compound  space group  case  method  result  observed
TiF4  Pmmn  -  r2SCAN+rVV10  density 2.82 g/cm^3; energy relative to competing phases 11 meV/atom; crystal binding energy relative to isolated atoms 5.33 eV/atom  TiF4 (Pnma): density 2.798 g/cm³ (293.7 K), cohesive energy 5.06 eV per atom (heats of formation)
La2PN  P4/mmm  -  GGA-PBE  mixing energy relative to LaN and LaP in the Fm-3m structure 268.7 meV/atom  -
β-cristobalite SiO2  I-42d  -  GGA-PBEsol  G_H 28.97 GPa; aggregate Young's modulus Y (VRH) 61.29 GPa; elastic tensor component C11 82.81 GPa; elastic tensor component C12 -39.12 GPa; elastic tensor component C13 14.09 GPa  SiO2 (amorphous, fused silica): shear modulus 31.2 GPa (listed as c44 of the isotropic solid); SiO2 (amorphous, silica glass): Young's modulus 69 GPa (fibre)
WTaS4  P-6m2  +3% equibiaxial strain in (0001)  r2SCAN+rVV10  density of states N(E) averaged over approximately E_F ± 0.2 eV 0.393 states/eV per atom  -
Ga2ScN3  I-4m2  -  GGA-PBEsol  bulk modulus B 170 GPa  -
BiSbSeTe2  P21/m  sheet, 2 layers  MACE-MPA-0+D3(BJ) (machine-learned potential)  cleaving energy 0.43 J/m^2  -
zinc-blende CdTe  F-43m  +2% biaxial strain in the (001) plane  GGA-PBEsol  aggregate compressional wave velocity V_P 3.164 km s⁻¹; v_t (polycrystal) 1.563 km s⁻¹; Debye temperature (elastic) 160.3 K  unstrained CdTe (F-43m): longitudinal speed of sound 3.08 km/s, Debye temperature 160 K (calorimetric, limit T to 0 K); unstrained CdTe (zincblende, F-43m): transverse speed of sound 1.7 km/s (300 K)
Al4AuLaSi2  R-3m  -  r²SCAN  density 5.08 g/cm^3; energy relative to competing phases -4 meV/atom; crystal binding energy relative to isolated atoms 4.37 eV/atom; density of states at the Fermi energy 0.22 per eV per atom  -
AlCuAgTi  P4mm  -  EAM (force field)  volume 16.1 Å³ per atom  -
FeBr2  -  2D sheet, untwisted bilayer, Br over a subsurface Br site of the other layer  rev-vdW-DF2  density of states N(E) averaged over approximately E_F ± 0.2 eV 0.939 states/eV per atom; degree of spin polarisation around E_F -100 %; largest local spin magnetic moment μ_spin 3.452 μB  -
rhombohedral FeBiO3  R3c  double counting: following, kelvin: 600  PBEsol+DMFT at 600 K, paramagnetic  charge gap of the paramagnetic DMFT solution 3.0 eV; maximum persistent local magnetic moment along one axis in the paramagnetic state (DMFT) 4.7 μB; largest DMFT instantaneous local moment m_inst along the spin quantisation axis 4.72 μB  -
Bi2O2S  Pnnm  -  r2SCAN+D4  magnetic moment 0.00 μ_B/atom  -
B2 MgGd  Pm-3m  -  GGA-PBE  E_form -0.10 eV/atom  -
AlSeI  Pmn2_1  -  r²SCAN  density 3.87 g/cm^3; crystal binding energy relative to isolated atoms 3.37 eV/atom  AlSeI (monoclinic, P21/m): density 3.3 g/cm³
BiAgS2  R-3m  in the KBiS2 lattice  WC  computed E_gap 0.72 eV  unstrained BiAgS2 (alloy, Fm-3m): band gap 0.98 eV (295 K, UV-Vis-NIR absorption)
TaSi  Pm-3m  -  GGA-PBE  density of states N(E) averaged over approximately E_F ± 0.2 eV 0.806 states/eV per atom  -
Ca2PCl  R-3m  -  r2SCAN+rVV10  magnetic moment 0.00 μ_B/atom  -
CaNiSi  Pnma  -  r²SCAN  volume 19.1 Å³ per atom  -
AuNa2Sb  Cmcm  -  r²SCAN  density 5.89 g/cm^3; energy relative to competing phases -67 meV/atom; crystal binding energy relative to isolated atoms 2.58 eV/atom  -
C2N4S2  C2/m  -  rev-vdW-DF2  density 1.91 g/cm^3  -
GaZnAg6  Fm-3m  -  GGA-PBEsol  E_form -0.04 eV/atom  -
FeLi3O4  Pmn2_1  -  r2SCAN+U  volume 10.3 Å³ per atom  -
Na3Sm2B3O9  Amm2  -  r²SCAN  static dielectric constant 12.2  -
NpB2  P6/mmm  -  GGA-PBE  density 13.13 g/cm^3; energy relative to competing phases -62 meV/atom; crystal binding energy relative to isolated atoms 6.32 eV/atom; density of states at the Fermi energy 0.74 per eV per atom  density 12.47 g/cm³ (hexagonal, theoretical density)